[r²SCAN] Mg3Ni2Sn (space group Fd-3m): L* = 83, CIE 1976 a* coordinate = 4, color parameter b* = 1, C* value in CIELAB color space = 4
[the study of doping limits (r²SCAN, against HSE06's band edges)] monoclinic Ag2O3Ti (space group C2/c): n-type Fermi-level limit below EC = 1.09 eV, p-type pinning level E_pin − E_VBM = 0.92 eV, lower of the two doping limits, each measured into the gap from its band edge = 0.92 eV
[r²SCAN + spin-orbit coupling] CuGe2P3 (space group Cc) (remark: The undoped crystal's own electrons and holes change the coefficient by 10 μV/K or more up to 10¹⁸ per cm³ at 300 K, up to 10¹⁹ at 600 K and up to 10²⁰ at 900 K, and the second set's often at heavier doping and lower temperature too. Those values, of which some even have their sign reversed, hang on the gap, and on giving electrons and holes the same relaxation time. r2SCAN usually makes a gap too narrow. HSE06 gives these bands a gap of 0.64 eV): relaxation-time-normalized conductivity at 300 K (undoped, third-highest principal value) = 0.025 ×10¹⁸ per Ω m s, relaxation-time-normalized conductivity at 600 K (undoped, third-highest principal value) = 0.41 ×10¹⁸ per Ω m s, relaxation-time-normalized conductivity at 900 K (undoped, third-highest principal value) = 1.4 ×10¹⁸ per Ω m s
[r²SCAN] rhombohedral CoIrNiRh (space group R3m): average Bader charge of Co = 0.28 e, average Bader charge of Ni = 0.02 e, average Bader charge of Rh = -0.06 e, average Bader charge of Ir = -0.24 e
[r²SCAN+U+rVV10] orthorhombic FeO3Tm (space group Pnma): mean atomic volume = 10.9 Å^3/atom [expt.: volume = 11.10 Å³/atom (diffraction)]
[GW (G₀W₀@r²SCAN)] monoclinic Au2BaO16S4 (space group C2/m): calculated minimum direct energy gap = 4.70 eV, spectral weight of the quasiparticle peak at the VBM = 0.76, quasi-particle pole strength at the conduction band bottom = 0.77, calculated band-gap energy (incl. SOC) = 4.74 eV, calculated direct band gap with SOC = 4.76 eV
[HSE] Zr5Sn (space group Cmmm): minimum optical phonon frequency ω_min at the Γ point (imaginary modes negative) = 105.7 cm-1
[HSE] Y3Co4As4 (space group Immm): enthalpy of formation = -0.75 eV atom⁻¹
[r²SCAN+SOC] tetragonal N2ScZr (space group P4/mmm), (110) surface, slab thickness = 6.8 Å: density of electronic states g(E) within roughly 0.2 eV on either side of the Fermi level = 0.204 states/eV per atom
[r²SCAN] orthorhombic Fe2Ga (space group Pnma): Fe 3d projected DOS at the Fermi level (states/eV per Fe atom) = 0.43, Ga 4s projected DOS at the Fermi level (states/eV per Ga atom) = 0.035, Ga 4p projected DOS at the Fermi level (states/eV per Ga atom) = 0.23
[HSE] alpha-quartz O2Si (space group P3_221), S–Zr complex (S_O–Zr_Si) (remark: S_O–Zr_Si(+3) may not be converged; S_O(+2) may not be converged; the host may rearrange around S_O(+2)): binding energy (positive = bound) for S_O•• + Zr_Si× + h⁺ ⇌ (S_O-Zr_Si)••• = 2.70 eV
[r²SCAN + spin-orbit coupling] trigonal Ba2H6Mg (space group P-3m1), hole transport: thermopower at 300 K for a doping level of 1e+18 cm⁻³ = 667 μV K⁻¹, thermopower at 300 K for a doping level of 1e+19 cm⁻³ = 469 μV K⁻¹, thermopower at 300 K for a doping level of 1e+20 cm⁻³ = 273 μV K⁻¹, thermopower at 300 K for a doping level of 1e+21 cm⁻³ = 90 μV K⁻¹
[r²SCAN + spin-orbit coupling] orthorhombic CuInS2 (space group Pna2_1) (remark: The undoped crystal's own electrons and holes change the coefficient by 10 μV/K or more up to 10¹⁹ per cm³ at 600 K and up to 10²⁰ at 900 K, and the second set's often at heavier doping and lower temperature too. Those values, of which some even have their sign reversed, hang on the gap, and on giving electrons and holes the same relaxation time. r2SCAN usually makes a gap too narrow. HSE06 gives these bands a gap of 1.21 eV): intrinsic conductivity normalised by the relaxation time τ at 300 K = 0.0011 ×10¹⁸ per Ω m s, intrinsic conductivity normalised by the relaxation time τ at 600 K = 0.12 ×10¹⁸ per Ω m s, intrinsic conductivity normalised by the relaxation time τ at 900 K = 0.71 ×10¹⁸ per Ω m s
[r²SCAN+rVV10] monoclinic I6Si2V (space group C2/m): minimum optical phonon frequency ω_min at the Γ point (imaginary modes negative) = 29.94 cm-1
[SOGGA11] Sr3Ca5N4F4 (space group Cm): enthalpy of formation = -1.66 eV atom⁻¹
[r²SCAN+rVV10] monoclinic C12H12BrNO5 (space group P2_1): per-atom electron population of the occupied C(2p) states = 2.7, DOS-weighted average of E − E_VBM over occupied C 2p states = -4.81 eV, per-atom electron population of the occupied H(1s) states = 0.7, DOS-weighted average of E − E_VBM over occupied H 1s states = -5.26 eV, per-atom electron population of the occupied O(2p) states = 4.5, DOS-weighted average of E − E_VBM over occupied O 2p states = -3.63 eV
[r²SCAN] orthorhombic Co6GaTi5 (space group Immm): per-atom electron population of the occupied Ti(3d) states = 2.9, DOS-weighted average of E − EF over occupied Ti 3d states = -2.44 eV, per-atom electron population of the occupied Co(3d) states = 7.8, DOS-weighted average of E − EF over occupied Co 3d states = -2.53 eV, per-atom electron population of the occupied Ga(4s) states = 1.3, DOS-weighted average of E − EF over occupied Ga 4s states = -7.53 eV
[HSE] amorphous Zr2Al2O7, O vacancy, mean over sites, Fermi level at the valence band's top, against O2 molecules (remark: this method failed its lab check; a learned potential made the glass): formation energy in charge state +2 = -2.00 eV, formation energy in charge state +1 = 2.01 eV, formation energy in charge state 0 = 6.04 eV, formation energy in charge state -1 = 10.80 eV, formation energy in charge state -2 = 15.63 eV
[r²SCAN] cubic Ge4Li3Ni4 (space group I-43m): Ni 3d projected DOS at the Fermi level (states/eV per Ni atom) = 0.40, Ge 4s projected DOS at the Fermi level (states/eV per Ge atom) = 0.035, Ge 4p projected DOS at the Fermi level (states/eV per Ge atom) = 0.44
[r²SCAN] α-AlH6Na3: shear modulus G = 22.1 GPa, Young's modulus E = 54.2 GPa, Poisson ratio = 0.23, density ρ = 1.52 g cm⁻³, B = 33.1 GPa, universal anisotropy index A^U = 0.30 [expt.: density = 1.455 g/cm³]
[r²SCAN] orthorhombic As2Sc5Te2 (space group Cmce): average Bader charge of Sc = 1.42 e, average Bader charge of As = -1.99 e, average Bader charge of Te = -1.57 e
[r²SCAN] orthorhombic AlCo2Gd2 (space group Immm), Mössbauer hyperfine parameters of 155Gd: δ(Gd) relative to the SmPd3 source = 0.14 mm/s, quadrupolar coupling constant at the Gd nucleus = -5.45 mm/s, Vzz(Gd) = -12.4 ×10²¹ V/m², EFG asymmetry parameter η at the Gd site = 0.79
[r²SCAN+rVV10] triclinic CuC10N2H8I2Cl2 (space group P-1): hole effective mass mh* at 18° from [010] = 38 mₑ
[r²SCAN+rVV10] Cs2AgI3 (space group Pnma): per-atom electron population of the occupied Cs(5p) states = 6.0, DOS-weighted average of E − E_VBM over occupied Cs 5p states = -7.43 eV, per-atom electron population of the occupied Ag(4d) states = 10, DOS-weighted average of E − E_VBM over occupied Ag 4d states = -2.52 eV, per-atom electron population of the occupied I(5p) states = 5.6, DOS-weighted average of E − E_VBM over occupied I 5p states = -1.24 eV
[HSE] tetragonal AlN2Sc (space group P4/mmm), ε_biax = +1.6% in the (001) plane: calculated band gap Eg = 1.86 eV
[r²SCAN + spin-orbit coupling] tetragonal Co2CuZr (space group P4/mmm): total spin magnetisation (μ₀M_spin) = 0.19 T
[r²SCAN+U] monoclinic InNiO6Sr3 (space group C2/c): C44 = 52.4 GPa, C55 = 85.5 GPa, C66 = 54.0 GPa, C15 = 27.5 GPa, C25 = -10.3 GPa, C35 = 6.0 GPa
[r²SCAN] monoclinic Am4Cu4K2S9 (space group C2/m): Vzz(K) = -1.35 ×10²¹ V/m², EFG asymmetry parameter η at the K site = 0.04, absolute value of eQV_zz/h at the potassium nucleus = 1.97 MHz, highest K NQR frequency = 0.983 MHz
[rMS-RPBEl] cubic Cu4InMg (space group F-43m), with the lattice vectors of YCu4In: calculated band gap Eg = 0.00 eV
[r²SCAN with hybrid band edges] a-Al0.6La0.4O0.91N0.39/4H-SiC interface (remark: a learned potential made the glass): ΔEv (4H-SiC relative to Al0.6La0.4O0.91N0.39) = 0.716 eV
[MACE-MPA-0 (machine-learned potential)] rhombohedral C5CrTi2V2 (space group R3m), neutral Ti vacancy (Vac_Ti) (site 2 of 2), 40-atom simulation cell, with respect to the elemental phases: ΔEf = 6.07 eV
[r²SCAN] rhombohedral BaPd3 (space group R-3m): average Bader volume of Ba = 23.2 Å^3, average Bader volume of Pd = 19.4 Å^3